compound & symmetry & case & theory & remark & result & measured \\
\hline
tetragonal CsCu2F6 & I41/amd & - & r²SCAN & - & density 4.67 g/cm3; E_compound − E_competing phases -46 meV per atom; E_coh per atom 3.67 eV per atom; D(EF) 0.11 per eV per atom & - \\
NaAg2 & Fd-3m & +1% biaxial strain in the (001) plane & GGA-PBEsol & - & c-axis resistivity scaling figure of merit (ρ0λ) 13.84 10⁻¹⁶ Ω m²; strain energy per atom 1.036 meV per atom; average in-plane stress (tensile positive) 0.795 GPa & - \\
trigonal CsNaAu & P-3m1 & - & r2SCAN+rVV10 & - & density 4.35 g/cm3; E_compound − E_competing phases 77 meV per atom; E_coh per atom 2.06 eV per atom; D(EF) 0.42 per eV per atom & - \\
trigonal NbSi2 & P3112 & Ta_Nb center, site fraction 1/9 & r²SCAN & - & unit-cell parameter a 4.791 Å; length of lattice vector c 6.576 Å; mean dopant-site bond length (CN = 10) 2.706 Å; relative change in mean atomic volume -0.083 % & - \\
hexagonal-diamond Ge & P63/mmc & - & PET-OMAD-S (machine-learned potential) & - & V/N 23 Å^3/atom & Ge (Fd-3m): volume = 22.64 Å³/atom (298 K, diffraction) \\
β-PdH & - & - & r²SCAN & - & wavenumber of the lowest optical phonon at the Γ point -243 cm⁻¹; ω_max(Γ) without LO-TO splitting -243 cm⁻¹ & - \\
cubic Cs3AlCl6 & Fm-3m & - & LDA & - & reflectance at a wavelength of 58.4 nm from time-dependent density functional theory 6.4 %; reflectance at a wavelength of 30.4 nm from time-dependent density functional theory 0.30 %; TD-DFT optical penetration depth δp at λ = 58.4 nm 12.7 nm; TD-DFT optical penetration depth δp at λ = 30.4 nm 167.1 nm; α⁻¹(30.4 nm)/α⁻¹(58.4 nm) 13.2 & - \\
tetragonal AlSbO4 & I41md & - & HSE & - & E_form -2.1 eV per atom & - \\
monoclinic Gd(OH)S & P21/m & - & r2SCAN+rVV10 & - & calculated minimum direct energy gap 3.27 eV & - \\
MgAgSb & Cmcm & - & r²SCAN & - & V/N 23 Å^3/atom & MgAgSb (I-4c2): volume = 22.27 Å³/atom (diffraction) \\
rhombohedral Mg2SSe & R3m & - & rSCAN & doubtful & hole conductivity effective mass (directional harmonic mean) 0.628 mₑ & - \\
rhombohedral CmTiTa3C5 & R3m & - & r²SCAN & - & maximum atomic magnetic moment μ_max 6.30 μB; saturation magnetization 0.00 T; abs(P(EF)) 0.0 %; energy by which FM order is favored over the best competing order -14 meV per magnetic atom & - \\